Calculated properties

* CuLi₂SiO₄ (space group I4̄2m): DFT-r2SCAN magnetic moment 0.00 μB/atom
* KTeF7 (space group Fmm2): DFT-r2SCAN calculated density 2.79 g/cm³, E_coh 3.37 eV per atom
* GeOCl2 (space group Cmc21): DFT-r2SCAN magnetic moment 0.00 μB/atom
* PtCs₂C₂ (space group P3̄m1): DFT-PBE calculated density 5.35 g/cm³, E_coh 4.62 eV per atom
* HgNaF₂ (space group R3̄m): SevenNet-l3i5 (machine-learned potential) (remark: doubtful: it relaxed to a cell whose proportions differ from the given one's by over 8%) elastic modulus C11 31.09 GPa, elastic modulus C12 18.98 GPa, elastic modulus C13 29.07 GPa, elastic modulus C33 77.29 GPa, elastic modulus C44 -0.13 GPa
* Sc2Ir (space group Fddd): DFT-PBE calculated density 7.70 g/cm³, energy above the convex hull of competing phases 29 meV per atom, E_coh 5.94 eV per atom, D(EF) 1.09 per eV per atom
* AuPb₂AgI₆ (space group Pm): r2SCAN+rVV10 calculated density 6.53 g/cm³, energy above the convex hull of competing phases 39 meV per atom, E_coh 2.65 eV per atom
* fluorite-type niobium dihydride (space group Fm3̄m): DFT-r2SCAN ρ(300 K) 13.5 micro-ohm cm
* CrVB₈ (space group P2/m): DFT-r2SCAN volume 7.5 A^3/atom
* RhNiSr₃ (space group R3m): r2SCAN+rVV10 ΔEf -0.12 eV per atom
* B2 MgLa (space group Pm-3m), +2% uniaxial strain along [001]: DFT-r2SCAN basal-plane ρλ 16.03 10⁻¹⁶ Ω m², c-axis resistivity–mean free path product 15.02 10⁻¹⁶ Ω m², strain-induced change in total energy 0.889 meV per atom, uniaxial stress σ (positive in tension) 0.493 GPa
* hcp Y (space group P63/mmc), -0.75% biaxial strain in the (11-20) plane: MACE-MPA-0 (machine-learned potential) volume 32.1 A^3/atom; vs experiment: unstrained Y (P63/mmc): volume 33.01 Å³/atom (diffraction)
* Zn₄NbZr (space group F4̄3m): DFT-r2SCAN ΔEf -0.28 eV per atom
* O3-ScNaO₂ (space group R3̄m): DFT-r2SCAN average electron effective mass 1.16 m_0
* ordered BeSe₀.₅S₀.₅ (space group P4̄m2), (1+1) SL: WC calculated bandgap 3.45 eV
* HfNaCsF₆ (space group P6₃mc): r2SCAN+rVV10 magnetic moment 0.00 μB/atom
* α-tin(II) sulfide(010), slab thickness = 8.1 Å: DFT-PBE surface ionisation energy 5.07 eV; vs experiment: SnS (Pnma): surface ionisation energy 4.71 eV (single crystal, 300 K, XPS)
* 3R-tantalum(IV) sulfide: MACE-MPA-0 (machine-learned potential) (remark: doubtful: it includes the strain energy of another functional's geometry) ΔEf -1.04 eV per atom; vs experiment: TaS2 (phase not stated): formation enthalpy -84.6 kcal/mol (298 K)
* Ag5Pb2O6 (space group P-31m): DFT-r2SCAN ΔEf -0.57 eV per atom
* SrNaAs (space group F4̄3m): r2SCAN+rVV10 volume 30.7 A^3/atom; vs experiment: SrNaAs (P-62m): volume 27.04 Å³/atom (diffraction)
* SnGeO4 (space group P21212), (010) surface, 7.7 Å film: DFT-PBE surface energy per unit area 1.10 J/m²
* Al₃InPAs₃ (space group Pm), ε = -2.4% along [001], all other strain components zero: PBE+D4 average electron effective mass 0.28 m_0
* hcp Ag (space group P63/mmc), +2% uniaxial strain along [1-100]: CHGNet 0.3.0 (machine-learned potential) (remark: without LO-TO splitting) highest-frequency Γ mode without LO–TO splitting 120 cm⁻¹
* GaTl₃F₆ (space group P2₁/c): DFT-PBE calculated density 6.85 g/cm³, energy above the convex hull of competing phases -17 meV per atom, E_coh 3.72 eV per atom
* LaAu3 (space group P63/mmc): r2SCAN+rVV10 calculated density 13.67 g/cm³, E_coh 4.63 eV per atom, D(EF) 0.39 per eV per atom
* AuRbO₂ (space group Cmcm): DFT-r2SCAN G-modulus 14 GPa, Young's modulus 37 GPa
* ordered Al₀.₅Ga₀.₅N (space group P3m1), (1+1) SL: GW (G0W0@PBE) calculated bandgap 3.87 eV
* NbTa₂N₃ (space group P6̄2m): DFT-r2SCAN DOS near EF (about ±0.2 eV) 0.108 states/eV per atom, free-carrier plasma energy averaged over all directions 3.175 eV, in-plane Drude plasma frequency 3.203 eV, Drude plasma energy ħω_p along the c axis 3.117 eV, direction-averaged ρλ 35.33 10⁻¹⁶ Ω m², basal-plane ρλ 34.45 10⁻¹⁶ Ω m²
* FeNiO₃ (space group R32): r2SCAN+rVV10 volume 9.3 A^3/atom
* Zr₃Mg₂O₈ (space group P6₃mc), La incorporated on the Zr sublattice, sublattice concentration 1/6: DFT-PBE calculated largest eigenvalue gap in the neighborhood of the Fermi level 2.947 eV, calculated energy gap between occupied and unoccupied states 0.464 eV
* InP (indium(III) phosphide): GW (G0W0@PBE) calculated bandgap 1.29 eV; vs experiment: band gap 1.35 eV (sphalerite, at Γ)
* TaMoC2 (space group P-3m1): DFT-PBEsol bulk modulus B0 335 GPa